compound & space group & system & measured & functional & remark & result \\
\hline
PtSBr2 & P-4m2 & - & - & GGA-PBE & - & volumetric mass density 4.45 g cm⁻³; energy above the convex hull of competing phases -8 meV per atom; cohesive energy per atom 3.15 eV atom⁻¹; D(E$_{F}$) 0.23 per eV per atom \\
CuFeF$_{4}$ & Pc & - & - & r2SCAN+U & - & net magnetization 0.00 μB/atom \\
Al2AsSb & P-4m2 & -2% uniaxial strain along [110] & - & HSE & - & calculated E$_{gap}$ 1.38 eV \\
Ga$_{3}$AlO$_{6}$ & R3 & cadmium substituting for aluminum (Cd$_{\mathrm{Al}}$), 1 in 4 & - & PW91 & doubtful: a missing or small moment may come from starting with too little spin, or none & net spin magnetic moment per cell 0.000 μ_B; maximum local spin moment 0.000 μ_B \\
hexagonal ZnSe & - & - & ZnSe (zinc blende, F-43m): highest zone-centre phonon 205 cm⁻¹ (powder, 300 K, Raman scattering) & GGA-PBEsol & without LO-TO splitting & ω$_{max}$(Γ) 214 cm⁻¹ \\
Cs$_{2}$SnCl$_{4}$ & I4/mmm & - & - & HSE & - & calculated E$_{g}$^dir 1.97 eV \\
GeSi$_{3}$ & P3m1 & - & - & Tersoff (force field) & - & atomic volume 20.6 Å³/atom \\
Ni3Sn-type Ni$_{3}$Zr & - & - & - & GGA-PBEsol & - & DOS near E$_{F}$ (about ±0.2 eV) 0.269 states/eV per atom \\
RaZrS3 & Pm-3m & - & - & r2SCAN, of the electrons alone, at long wavelengths & - & birefringence 0.000; refractive index n 2.912 \\
KPbNbTcO$_{6}$ & P4mm & - & - & r²SCAN & - & max. atomic moment 1.48 μ_B; net magnetization 0.00 T; min(E$_{non}$-FM) − E$_{FM}$ -338 meV per magnetic atom \\
HfZn & Pm$\bar{3}$m & (110)-oriented surface & - & r²SCAN & - & workfunction 4.30 eV \\
ZnIn$_{2}$Se$_{3}$S & Amm2 & - & - & r²SCAN & - & largest principal effective mass of holes 5.72 m_e; energy separation between the highest and second-highest valence bands at the VBM k-point 0.54 eV; minimum interband spacing to the next-higher band over near-edge electron states 0.78 eV; minimum energy spacing between the highest and second-highest valence bands near the band edge 0.44 eV \\